Formula, Symmetry, Case, Functional, Remark, Result, lab value
K2AgAuTe2, No. 187, -, r²SCAN+rVV10, -, nearest-neighbour bond length d(Ag–Te) 2.73 angstrom; nearest-neighbour bond length d(Au–Te) 2.73 angstrom; nearest-neighbour bond length d(K–Te) 3.61 angstrom, -
InAlSb2, No. 160, "Mn on the In site (Mn_In), under the most favorable growth conditions for the defect", r²SCAN+rVV10 with HSE06 band edges, further charges may be stable, defect formation energy of the -2 charge state for EF at the valence band edge 2.84 eV, -
CoTi2WN5, No. 156, -, r²SCAN, -, ρ_calc 7.18 g cm⁻³; cohesive energy Ec 5.89 eV atom⁻¹; electronic DOS g(EF) 0.49 per eV per atom, -
scandium sesquisulfide, No. 12, "Mg on the Sc site (Mg_Sc), 2d site at (0, 0.5, 0.5)", DD-RSH-CAM, further charges may be stable, (-/+) defect level above the top of the valence band 0.26 eV; (-/+) defect level below the bottom of the conduction band 2.03 eV, -
MgCdS2, No. 123, pressure: 12 GPa, HSE06, -, relative volume change -10.90 %, -
Sr2GaAl7, No. 115, -, HSE06, -, calculated bandgap 0.00 eV, -
NiPtP4, No. 14, "(010) surface plane, non-spin-polarized", r²SCAN, -, surface IP 5.41 eV, -
Sc2MgAg2, No. 127, -, r²SCAN, -, volume 20.9 Å³ per atom, -
La4Au2O, No. 64, -, r²SCAN, -, free-carrier plasma frequency 2.34 eV; rms electron group velocity at EF 2.49 ×10⁵ m/s; ρ0λ product 25.1 ×10⁻¹⁶ Ω m²; minimum plasma frequency 1.42 eV; max. plasma freq. 2.84 eV; ρλ along the most favorable axis 17.5 ×10⁻¹⁶ Ω m², -
Zr2Rh4FeNi, No. 65, -, r²SCAN, -, volume 14.9 Å³ per atom, -
Ba3Zr2O7, I4/mmm, -, DD-r²SCANH with spin-orbit coupling, -, calculated bandgap 5.68 eV, -
RhPS, P213, at 300 K, r²SCAN, -, phonon frequency below which 50% of the heat is carried for a grain size of 100 nm 127 cm^-1; phonon frequency below which 90% of the heat is carried for a grain size of 100 nm 275 cm^-1, -
K2ZnS2, No. 72, -, r²SCAN+rVV10 shifted to the HSE06 gap, -, direct optical absorption onset E_onset at 1 μm⁻¹ 3.95 eV; calculated onset energy in excess of the band gap Eg 0.04 eV; direct optical absorption onset E_onset at 10 μm⁻¹ 4.75 eV; direct contribution to the absorption coefficient at 589 nm 0.00 per μm; maximum theoretical PV efficiency for a 0.5-micrometer-thick absorber (direct absorption only) 0.1 %, -
MgTaOs2, No. 123, -, GGA-PBEsol, -, E_f -0.13 eV atom⁻¹, -
Cs3BaPb2Po(CO3)2F3, No. 156, -, HSE06, -, calculated bandgap 1.58 eV, -
MAB phase manganese aluminum boride, -, -, r²SCAN, -, rigidity modulus 140 GPa; Young modulus 313 GPa; Poisson's ratio 0.12; ρ_calc 5.49 g cm⁻³; bulk modulus of elasticity 130 GPa; universal elastic anisotropy (AU) 0.48, "shear modulus = 102 GPa (with 9 to 12 vol% of impurity phases, at 300 K, by resonant ultrasound spectroscopy, on a polycrystal), Young's modulus = 243 GPa (with 9 to 12 vol% of impurity phases, at 300 K, by resonant ultrasound spectroscopy, on a polycrystal), Poisson's ratio = 0.19 (polycrystal, 97.2% dense, 300 K)"
SrSnS2, No. 166, -, GGA-PBEsol, doubtful, mean clamped-ion dielectric constant 8.239; zero-frequency electronic refractive index (directional average) 2.870, -
Ba5Mg4Ga, No. 123, -, r²SCAN, -, wavelength of the reflectance dip 700 nm; reflectance at the dip 49 %, -
Mg5Ag3, No. 65, -, GGA-PBEsol, -, ρ(300 K) 5.1 μΩ·cm, -
FeRh5, C2/m, -, r²SCAN, -, magnetic moment per atom 0.00 μB/atom, -
samarium chromite, No. 62, -, PBE+D3, -, length of lattice vector a 5.538 angstrom; unit-cell parameter b 7.631 angstrom; lattice constant c 5.330 angstrom, "a = 5.501, b = 7.645, c = 5.368 Å (polycrystal, 295 K, powder X-ray diffraction, on the paper's own axes)"
W2Mo3AlN6, No. 156, "neutral Mo vacancy defect (Vac_Mo) (site 3 of 3), 48-site supercell", r²SCAN, -, electronic DOS in a window of about ±0.4 eV centered on the Fermi energy 0.524 states/eV per atom, -
La2Mg3Ni2In, No. 8, -, r²SCAN, -, single-crystal elastic constant C44 54.3 GPa; single-crystal elastic constant C55 37.3 GPa; single-crystal elastic constant C66 24.7 GPa; single-crystal elastic constant C15 1.5 GPa; single-crystal elastic constant C25 1.2 GPa; single-crystal elastic constant C35 0.1 GPa, -
Mn2Co3Al, No. 65, -, PET-OMat-S (machine-learned potential), -, volume 11.5 Å³ per atom, -
Sc6TeO12, No. 148, "C on the O site (C_O), 18f site at (0.03, 0.19, 0.88)", r²SCAN with HSE06 band edges, -, no. of unpaired e⁻ (charge +4) 0.00; no. of unpaired e⁻ (charge +3) 1; no. of unpaired e⁻ (charge +2) 0.00; no. of unpaired e⁻ (charge +1) 1; no. of unpaired e⁻ (charge 0) 0.00; no. of unpaired e⁻ (charge -1) 1, -
copper silver selenide, No. 62, -, r²SCAN, -, volume 19.2 Å³ per atom, AgCuSe (Pmmn): volume = 17.57 Å³/atom (diffraction)
La6Ru2Ir, No. 12, -, r²SCAN, -, total spin mag. moment incl. SO coupling 0.37 μB per formula unit, -
thallous sulfide, No. 194, -, r²SCAN+rVV10, -, sliding energy barrier 2.86 meV Å⁻²; sliding energy barrier (higher value if there are two interlayer gaps) 2.86 meV Å⁻², -
La5NiGa2, No. 55, -, r²SCAN, -, calculated bandgap 0.00 eV, -
tungsten(VI) oxide, No. 60, -, r²SCAN, -, hole effective mass along the c axis 1.7 mₑ; hole mass along the a-axis 4.3 mₑ; effective mass of holes in the b direction 4.7 mₑ, -
ZrVB4, No. 191, -, r²SCAN, -, reflectivity (450 nm) 46 %; reflectivity (550 nm) 48 %; reflectivity (633 nm) 53 %; reflectivity (650 nm) 55 %, -
C20H13ClS, No. 2, -, r²SCAN+rVV10, -, energy above the hull (EAH) 169 meV/atom; cohesive energy Ec 5.38 eV atom⁻¹; ρ_calc 1.45 g cm⁻³, -